Calculated properties

According to DFT-r2SCAN, Pt3Ag2 in Cm has a ħω_p of 4.86 eV, an rms band velocity at the Fermi level of 4.02 ×10⁵ m/s, a resistivity–mean free path product (ρλ) of 10.1 ×10⁻¹⁶ Ω m², a minimum unscreened plasma frequency of 3.00 eV, a Drude plasma energy (maximum over directions) of 6.39 eV and a product of bulk resistivity and mean free path (ρ<sub>0λ</sub>) along the optimal axis of 6.00 ×10⁻¹⁶ Ω m².
At the DFT-HSE06 level, β-AgI shows a volume per atom of 36.3 Å³/atom. Experimentally, it has a volume of 34.03 Å³/atom (diffraction).
At the DFT-r2SCAN level, ordered RhIn<sub>0.2</sub>Ga<sub>0.8</sub> in P4/mmm shows a Bader partial charge averaged over Rh sites of -0.67 e, a Bader partial charge averaged over In sites of 0.63 e and a Bader partial charge averaged over Ga sites of 0.68 e.
According to DFT-r2SCAN, B<sub>3</sub>C<sub>3</sub>Mn<sub>23</sub> in R3m has a Mn 3d orbital occupancy per atom of 5.7, a band center ε_3d − E<sub>F</sub> of occupied Mn states of -2.85 eV, a B 2p orbital occupancy per atom of 2.9, a band center ε_2p − E<sub>F</sub> of occupied B states of -4.08 eV, a C 2p orbital occupancy per atom of 3.6 and a band center ε_2p − E<sub>F</sub> of occupied C states of -5.14 eV.
At the DFT-r2SCAN level, Ag2In in Cmcm (-1.5% biaxial strain in the (001) plane) shows a calculated band gap of 0.00 eV.
At the SevenNet-l3i5 (machine-learned potential) level, B<sub>2</sub>Cr in P6<sub>3</sub>/mmc shows a min. optical phonon freq. at Γ (imag. as negative) of 72.62 1/cm.
At the r²SCAN+U level, GeMgNa<sub>2</sub>O<sub>4</sub> in P2/c shows a calculated E<sub>g</sub>^dir of 4.23 eV.
According to r²SCAN+rVV10, Pm-3m ScPt3(110) on R-3m KErTe2(10-14) has a smallest cross-interface atomic separation of 2.61 Å and an interface dipole (ID) of 1.46 eV.
According to r²SCAN+rVV10, CSTa<sub>2</sub>Te in P3m1 has a bulk modulus K of 75 GPa.
At the DFT-HSE06 level, the point defect V<sub>Al</sub> in Al<sub>2</sub>MgO<sub>4</sub> spinel in Fd-3m shows a free-to-bound emission linewidth at room temperature (electron capture in charge state -2) of 0.79 eV.
According to r²SCAN+U, Cr<sub>3</sub>FeO<sub>24</sub>P<sub>6</sub> in P1 has an electric field gradient V<sub>zz</sub> at Fe of 0.65 ×10²¹ V/m² and a Fe-site field-gradient asymmetry parameter of 0.47.
At the r²SCAN+rVV10 level, Tl3CmBr6 in P21/c shows a distance to the convex hull of 43 meV/atom, an atomisation energy per atom of 3.39 eV/atom, a density of 6.34 g/cm³, a total magnetization of 7 μB per formula unit and a DFT+SOC formation energy of -1.323 eV/atom.
According to r²SCAN+D3(BJ), 1T-HfSe<sub>2</sub> in P-3m1 (at a pressure of 3 GPa) has an a-axis length of 3.692 Å, a lattice constant c of 5.923 Å, a density of 7.990 g/cm³, an average nearest-neighbor distance of 2.642 Å, a shortest Hf–neighbor distance in the first coordination shell of 2.642 Å and a maximum first-shell Hf–neighbour separation r<sub>max</sub> of 2.642 Å. When HfSe2 (CdI2 type, P-3m1) at ambient pressure is measured, a = 3.748 Å. When HfSe2 (P-3m1) at ambient pressure is measured, the density is 7.46 g/cm³.
At the AM05 level, Ag<sub>4</sub>CuSi in P4/mmm shows a volume per atom of 17.5 Å³/atom.
At the r²SCAN+rVV10 with HSE06 band edges level, Sc vacancy in Sc2TeSe2 in Immm (in the growth that favours it most) shows a defect formation energy ΔH<sub>D</sub>,q (q = +3, E<sub>F</sub> = E<sub>V</sub>) of 2.95 eV, a defect formation energy ΔH<sub>D</sub>,q (q = +2, E<sub>F</sub> = E<sub>V</sub>) of 2.80 eV, a defect formation energy ΔH<sub>D</sub>,q (q = +1, E<sub>F</sub> = E<sub>V</sub>) of 2.66 eV, a defect formation energy ΔH<sub>D</sub>,q (q = 0, E<sub>F</sub> = E<sub>V</sub>) of 3.08 eV, a defect formation energy ΔH<sub>D</sub>,q (q = -1, E<sub>F</sub> = E<sub>V</sub>) of 3.41 eV and a defect formation energy ΔH<sub>D</sub>,q (q = -2, E<sub>F</sub> = E<sub>V</sub>) of 3.51 eV.
According to r²SCAN+U+rVV10, C<sub>2</sub>H<sub>7</sub>FeO<sub>8</sub>P in P2<sub>1</sub>/c has a μ_0M_s of 0.15 T.